Simulation summary

ZrAl2Si in I4/mmm | HSE06 | lowest Γ-point phonon frequency excluding acoustic modes (imaginary reported as negative): 122.0 1/cm
tetragonal MgTiZn<sub>2</sub> in P4/mmm, tetragonal | r²SCAN | CIELAB lightness L*: 78 | CIELAB red-green coordinate a*: -3 | CIELAB b*: 1 | CIE 1976 a,b chroma: 3
MgAg2Zn in Fm-3m | r2SCAN+rVV10 | degree of current spin polarization (negative when minority-spin dominated): 0.00 % | root-mean-square Fermi speed ⟨v_F²⟩^(1/2): 14.16 10⁵ m/s | lowest plasma frequency ω<sub>p</sub> along any direction: 8.97 eV | ρ<sub>0λ</sub>: 8.7 10⁻¹⁶ Ω m² | resistivity times electron mean free path along the axis where the product is smallest: 8.7 10⁻¹⁶ Ω m² | worst-axis ρλ product: 8.7 10⁻¹⁶ Ω m²
trigonal YZr<sub>2</sub>N<sub>3</sub> (11-20) in P-3m1, trigonal, 9.8 Å thick | PBEsol | density of electronic states g(E) within roughly 0.2 eV on either side of the Fermi level: 0.426 states/eV per atom
orthorhombic AuSn<sub>4</sub>(010)/WC-type MoP(10-10) interface | r2SCAN+rVV10 | ideal work of separation (W<sub>sep</sub>): 1.18 J/m^2 | shortest distance across the interface: 2.51 Å | ΔΦ (film relative to the substrate): -1.13 eV
TaVN in P31m | HSE06 | calculated bandgap: 0.00 eV
triclinic Mg<sub>2</sub>MnTaO<sub>6</sub> in P1, triclinic, temperature: 600 K | r2SCAN+U | cutoff frequency for 50% of the phonon heat transport in 100 nm grains: 83 1/cm | cutoff frequency for 90% of the phonon heat transport in 100 nm grains: 307 1/cm
orthorhombic SrAl<sub>2</sub>(PO<sub>4</sub>)<sub>2</sub>F<sub>2</sub> in P2<sub>1</sub>2<sub>1</sub>2<sub>1</sub>, orthorhombic, free holes | HSE06+SOC (remark: The holes are so heavy that they may hop rather than move in bands, which the calculation assumes) | Seebeck coefficient S at T = 900 K and doping concentration 1e+18 cm⁻³: 838 μV/K | Seebeck coefficient S at T = 900 K and doping concentration 1e+19 cm⁻³: 640 μV/K | Seebeck coefficient S at T = 900 K and doping concentration 1e+20 cm⁻³: 441 μV/K | Seebeck coefficient S at T = 900 K and doping concentration 1e+21 cm⁻³: 243 μV/K
hexagonal LiO in P-6m2, hexagonal | WC | calculated bandgap: 1.50 eV [lab value: LiO (P63/mmc): optical gap = 3.0 eV (powder, 295 K, UV/Vis diffuse reflectance)]
rhombohedral Ca<sub>3</sub>ScRhO<sub>6</sub> in R-3c, rhombohedral, temperature: 600 K | r²SCAN | lattice thermal conductivity along the a axis: 2.1 W m-1 K-1 | κ<sub>L</sub> along b: 2.1 W m-1 K-1 | lattice part of the thermal conductivity along c: 4.1 W m-1 K-1
hexagonal TlTaW<sub>2</sub>Se<sub>6</sub> in P-62m, hexagonal | r2SCAN+rVV10 | volumetric mass density: 8.25 g/cm3 | ΔE vs. competing phases: 5 meV per atom | cohesive energy per atom: 5.05 eV atom⁻¹
trigonal ordered Ge<sub>0.25</sub>Si<sub>0.75</sub>O<sub>2</sub> in P3<sub>2</sub>21, trigonal, Cl on the O site (ClO), direct coordinates 0.06 0.85 0.56, Wyckoff symbol 6c | r2SCAN with HSE06 band edges | number of singly occupied orbitals in the +1 charge state: 0.00 | number of singly occupied orbitals in the 0 charge state: 1 | number of singly occupied orbitals in the -1 charge state: 0.00
pseudowollastonite-type BaGeO<sub>3</sub>, N on the O site (NO), Wyckoff site 8f, x = 0.11, y = 0.31, z = 0.75, optimal growth conditions for forming this defect | r2SCAN with HSE06 band edges (remark: further charges may be stable) | formation energy (E<sub>F</sub> = E<sub>g</sub>/2): 2.53 eV
rhombohedral Mg<sub>3</sub>TeO<sub>6</sub> in R-3, rhombohedral, Te vacancy (VTe), Wyckoff position 3b at (0, 0, 0.5) | r2SCAN with HSE06 band edges | transition level (4-/3-) above E<sub>v</sub>: 4.29 eV | transition level (4-/3-) below E<sub>c</sub>: 0.81 eV | transition level (5-/4-) above E<sub>v</sub>: 4.75 eV | transition level (5-/4-) below E<sub>c</sub>: 0.35 eV
Mg2Ni3Si in R-3m, Ni migration by the interstitial mechanism, path: the easiest | r2SCAN on a learned potential's paths | E<sub>m</sub>: 0.31 eV
trigonal ZnS in P3m1, trigonal, S vacancy (VS), 1a site (0, 0, 0.34), most favorable growth conditions for the defect | r2SCAN with HSE06 band edges (remark: further charges may be stable) | formation energy (E<sub>F</sub> = E<sub>g</sub>/2): 2.00 eV
BaCuAl3 in I4mm | r²SCAN | density of electronic states g(E) within roughly 0.2 eV on either side of the Fermi level: 0.420 states/eV per atom | direction-averaged Drude plasma frequency: 5.044 eV | intraband plasma frequency ω<sub>p</sub> (E ∥ ab): 5.391 eV | ħω_p,c: 4.263 eV | direction-averaged ρλ: 13.90 10⁻¹⁶ Ω m² | (ρλ)_ab: 11.87 10⁻¹⁶ Ω m²
SrPd2As2 in I4/mmm | r2SCAN+rVV10 | mean atomic volume: 19.6 A^3/atom
orthorhombic InVO<sub>4</sub> in Cmcm, orthorhombic, ion: Cu, by: interstitial, directions: 1 | r2SCAN (on a learned potential's structures, which DFT didn't relax again where its forces were small, with any size correction from that potential's own relaxations) | copper interstitial migration energy along the most favorable pathway: 1.341 eV
tetragonal Ni<sub>2</sub>CuZn in P4/mmm, tetragonal | r²SCAN | resistivity–mean free path product along the worst axis: 8.47 ×10⁻¹⁶ Ω m²
monoclinic C<sub>6</sub>H<sub>10</sub>S in C2/c, monoclinic | HSE06 | calculated bandgap: 4.72 eV
monoclinic ordered Sr<sub>0.75</sub>Ca<sub>0.25</sub>HgO<sub>2</sub> in Pm, monoclinic | SevenNet-l3i5 (machine-learned potential) | mean atomic volume: 16.2 A^3/atom
C13H11CdNO7 in P-1 | r2SCAN+rVV10 | E<sub>hull</sub>: 170 meV per atom | cohesive energy per atom: 5.11 eV atom⁻¹ | volumetric mass density: 2.20 g/cm3
orthorhombic Al<sub>6</sub>PAs<sub>5</sub> in C222, orthorhombic, (001) plane strained biaxially by -0.75% | r²SCAN | lowest Γ-point phonon frequency excluding acoustic modes (imaginary reported as negative): 99.86 1/cm | average lattice thermal conductivity at 300 K: 56.70 W m-1 K-1 | Tr(κ<sub>L</sub>)/3 at 300 K with zero isotopic mass variance: 56.70 W m-1 K-1
zinc-blende CdTe in F-43m | r2SCAN+rVV10 | volumetric mass density: 5.75 g/cm3 | cohesive energy per atom: 2.43 eV atom⁻¹ [lab value: density = 5.86 g/cm³ (cubic), cohesive energy = 99 kcal/mol (ZnS type, atomization enthalpy at 298 K, thermochemical cycle)]
BaAg2AlF8 in P-1 | r²SCAN | elastic modulus c<sub>11</sub>: 91.1 GPa | elastic modulus c<sub>12</sub>: 40.2 GPa | elastic modulus c<sub>13</sub>: 44.7 GPa | elastic modulus c<sub>22</sub>: 64.5 GPa | elastic modulus c<sub>23</sub>: 36.2 GPa | elastic modulus c<sub>33</sub>: 120 GPa
cubic AuPF<sub>6</sub> in Fm-3m, cubic | RPA@r2SCAN | ΔE<sub>f</sub>: -2.02 eV atom⁻¹
orthorhombic InGa<sub>2</sub>N<sub>3</sub> in Imm2, orthorhombic, under 7.5 GPa | r²SCAN | calculated bandgap: 1.24 eV
orthorhombic Li<sub>2</sub>CdSiO<sub>4</sub> in Pmn2<sub>1</sub>, orthorhombic, temperature: 300 K | r²SCAN | cutoff frequency for 50% of the phonon heat transport in 100 nm grains: 68 1/cm | cutoff frequency for 90% of the phonon heat transport in 100 nm grains: 225 1/cm
wurtzite GaN, Si on the N site (SiN) | r2SCAN with HSE06 band edges | double donor level (1+/2+) above E<sub>v</sub>: 0.72 eV | double donor level (1+/2+) below E<sub>c</sub>: 2.48 eV | donor level (0/1+) above E<sub>v</sub>: 1.26 eV | donor ionization energy (0/1+): 1.94 eV | acceptor ionization energy (1-/0): 1.82 eV | acceptor level (1-/0) below E<sub>c</sub>: 1.38 eV [lab value: GaN (P63mc): defect level below the conduction band = 29 meV (for Si, donor, from zero-field 1s-2p transition energy taken as 3/4 of binding energy, magneto-optical 1s-2p+ absorption), defect level below the conduction band = 30.2 meV (single crystal, for Si, donor, two-electron PL spectra), defect level above the valence band = 0.19 eV (for Si, acceptor), defect level above the valence band = 0.19 eV (for Si, acceptor, N site); GaN (wurtzite, P63mc): defect level below the conduction band = 0.02 eV (for Si, donor, minimum ionisation energy)]
orthorhombic ZnScInTe<sub>3</sub> in Cmcm, orthorhombic | r2SCAN+rVV10 | n-type DOS effective mass: 1.6 mₑ | CB effective density of states at 300 K: 5e+19 per cm³ | energy difference between the first and second conduction bands: 0.11 eV | m<sub>h</sub>: 0.48 mₑ | m<sub>h</sub>* (DOS): 1.1 mₑ | effective density of states in the valence band at 300 K: 2.8e+19 per cm³
rhombohedral MgC<sub>2</sub>S<sub>2</sub>O<sub>6</sub>F<sub>6</sub> in R-3, rhombohedral | r2SCAN+rVV10 shifted to the HSE06 gap | refractive index n (λ → ∞): 1.50 | high-frequency relative permittivity: 2.24 | index of refraction at 589 nm: 1.51 | optical birefringence (λ → ∞): 0.049 | 589 nm birefringence: 0.050 | ν<sub>d</sub>: 87